We ran r2SCAN with HSE06 band edges on Ge-site Sb in argyrodite Ag₈GeS₆ (growth conditions most conducive to defect formation) and found that its defect formation energy at mid-gap is 0.29 eV. When Mg3ZnSn2O8 (R-3m) is calculated with SevenNet-l3i5 (machine-learned potential), the minimum optical phonon frequency ω_min at the Γ point (imaginary modes negative) is 132.9 cm⁻¹. When K₂PtP₂ (potassium platinum phosphide) (No. 63) is calculated with r2SCAN+rVV10, the principal component of the electric field gradient at the phosphorus site is 4.07 ×10²¹ V/m² and the η of the EFG at P is 0.48. When Y₁₂Cu₆In intermetallic (No. 204) is calculated with DFT (r2SCAN), the interband contribution to ε2 at 3 eV is 7.9 and the interband contribution to ε2 at 5 eV is 5.7. When Rb2Sr(CO3)2 (R-3m) is calculated with DFT (r2SCAN), the formation energy relative to the convex hull is 5 meV per atom, the cohesive energy Ec is 5.38 eV per atom and the density ρ is 3.61 g/cc. When O₆Si₂SrZn (No. 148) (in the SrZnC₂O₆ lattice) is calculated with DFT-PBEsol, the effective mass of electrons is 0.42 mₑ. Experiment gives EuVO4 (I41/amd) a highest zone-centre phonon of 871 cm⁻¹ (Raman). When EuVO4 (I41/a) is calculated with DFT (r2SCAN) (remark: without LO-TO splitting), the maximum zone-center phonon frequency (no LO-TO splitting) is 837 cm⁻¹. When the ZnIn₂Te₄(100)/SiSe₂(010) heterojunction is calculated with r2SCAN+rVV10 with HSE06 band edges, the Ev(film) - Ev(substrate) is 0.35 eV and the Ec(film) - Ec(substrate) is -0.86 eV.